First-principles data

Q: What does GGA-PBE give for Sc2SbP (P4/mmm, No. 123)?
A: The average volume per atom is 22.2 A^3/atom.

Task: estimate the r²SCAN result for TiW2Ni2Ir5 (Amm2, No. 38).
Answer: mass density 17.79 g/cm³, cohesive energy Ec 6.93 eV/atom and N(EF) 0.63 per eV per atom

Task: estimate the GGA-PBE result for Cs2Si2S5 (P-43m).
Answer: mass density 2.48 g/cm³ and cohesive energy Ec 3.90 eV/atom

Q: What does PBEsol, from the optical spectrum give for B2 PdIn (wavelength: 800, thickness: 10)?
A: The ħω_p (Drude) is 7.79 eV.

Task: estimate the r²SCAN result for Mn2PtTe (Cmme, No. 67).
Answer: mass density 8.05 g/cm³, cohesive energy Ec 4.19 eV/atom and N(EF) 0.16 per eV per atom

Task: estimate the LDA result for AlB2-type yttrium diboride (P6/mmm, No. 191).
Answer: electronic density of states near the Fermi level (within about 0.2 eV) 0.336 states/eV per atom and mean magnitude of the group velocity on the Fermi surface 5.932 10⁵ m/s

Experiment gives TiS3 (P21/m) a band gap of 1.0 eV.
Q: What does HSE give for TiS3 (P21/m)?
A: The calculated bandgap is 1.08 eV.

Q: What does PBE+D4 give for AlBN2 (P3m1) (remark: doubtful)?
A: The conduction-band effective mass is 0.50 m_0.

Q: What does r²SCAN+U give for Ni7V2O11 (P-1, No. 2)?
A: The calculated smallest valence-to-conduction band separation at the same k-point is 1.25 eV.

Experiment gives BaS (Fm-3m) a = 6.37 Å (face-centered cubic) and a density of 4.25 g/cm³ (given as specific gravity).
Task: estimate the GGA-PBE result for rock-salt barium sulfide (Fm-3m, No. 225).
Answer: length of lattice vector a 6.443 Å, mass density 4.206 g/cm³, mean nearest-neighbor separation 3.222 Å and shortest interatomic distance 3.222 Å

Q: What does r²SCANh give for NaBa2VO5 (P2_1/m, No. 11)?
A: The average volume per atom is 16.5 A^3/atom.

Q: What does GGA-PBE give for beta-BaZn2As2?
A: The net magnetic moment μ is 0.00 μB/atom.

Q: What does HSE give for K2ThO3 (C2/m)?
A: The calculated smallest valence-to-conduction band separation at the same k-point is 5.28 eV.

Q: What does SCAN give for GaBAs2 (P-4m2, No. 115) (uniaxial ε_[110] = -3.6%, ε⊥ = 0)?
A: The calculated Eg (direct) is 0.749 eV.

Q: What does r²SCAN give for the (110) surface of half-Heusler MgPtSb (F-43m)?
A: The specific surface energy is 0.99 J/m2.

Experiment gives unstrained PdCu (Pm-3m) a band gap of 0 eV (metallic, no gap).
Q: What does GGA-PBE give for B2 PdCu ((001) in-plane biaxial strain of +2.4%, no out-of-plane cell relaxation)?
A: The calculated bandgap is 0.00 eV.

Task: estimate the r²SCAN result for Li7Ag5Se6 (C2, No. 5).
Answer: mass density 5.04 g/cm³, energy relative to the most stable decomposition products 15 meV/atom and cohesive energy Ec 3.13 eV/atom

Task: estimate the r²SCAN result for Rb2Ag3Au2 (R-3m).
Answer: mass density 7.34 g/cm³, cohesive energy Ec 2.53 eV/atom and N(EF) 0.25 per eV per atom

Task: estimate the r²SCAN result for V2SiS4 (Fd-3m, No. 227).
Answer: mass density 3.48 g/cm³ and cohesive energy Ec 4.72 eV/atom

Task: estimate the r²SCAN result for the (001) surface of Li4PH (I41/a) (9.0 Å film).
Answer: film thickness t from the outermost nuclear positions 7.614 Å and shortest interatomic distance 1.810 Å

Q: What does r²SCAN give for Hf2TiN (Amm2, No. 38)?
A: The enthalpy of formation is -1.06 eV/atom.

Measurements on unstrained Li2O (antifluorite, Fm-3m) find a highest zone-centre phonon of 520 cm⁻¹ (powder, Raman spectroscopy).
Q: What does GGA-PBEsol give for Li2O (Fm-3m) (+1.5% shear strain between [001] and [110]) (remark: without LO-TO splitting)?
A: The ω_max(Γ) is 538 cm⁻¹.

Q: What does r²SCAN give for LiWSe2 (P-1, No. 2)?
A: The average volume per atom is 17.7 A^3/atom.

Task: estimate the r²SCAN result for NbMoCSi (Pmm2, No. 25).
Answer: average volume per atom 13.2 A^3/atom

Experimentally, LaGa2 (P6/mmm) has a volume of 23.72 Å³/atom (293 K, diffraction).
Task: estimate the GGA-PBE result for LaGa2 (P6/mmm, No. 191).
Answer: average volume per atom 24.2 A^3/atom

Q: What does r²SCAN give for epsilon-hafnium dihydride (I4/mmm, No. 139) ((001)-plane biaxial strain: -1.6%)?
A: The resistivity–mean free path product in the basal plane is 18.23 10⁻¹⁶ Ω m², the ρλ along the c-axis is 17.27 10⁻¹⁶ Ω m², the E(ε) − E(0) is 2.912 meV/atom and the average in-plane stress (tensile positive) is -3.037 GPa.

Q: What does r²SCAN give for Zr2HfN3 (P-3m1)?
A: The enthalpy of formation is -1.93 eV/atom.

When CdO (Fm-3m) is measured, the volume is 12.95 Å³/atom (diffraction).
Q: What does r²SCAN give for B1 cadmium oxide?
A: The average volume per atom is 13.2 A^3/atom.

In experiments on LiBr (Fm-3m), the volume is 20.81 Å³/atom (diffraction).
Q: What does GGA-PBEsol give for rock-salt LiBr (Fm-3m)?
A: The average volume per atom is 19.8 A^3/atom.

Q: What does MACE-MPA-0 (machine-learned potential) give for LaTiPt2 (Fm-3m, No. 225) (remark: not the ground state)?
A: The enthalpy of formation is -0.67 eV/atom.

Q: What does r²SCAN give for Ca3Mg3Sb4 (R3m)?
A: The mass density is 3.82 g/cm³ and the cohesive energy Ec is 3.07 eV/atom.

Q: What does PET-OMAD-S (machine-learned potential) give for MgZnO2 (P4/mmm, No. 123)?
A: The average volume per atom is 9.6 A^3/atom.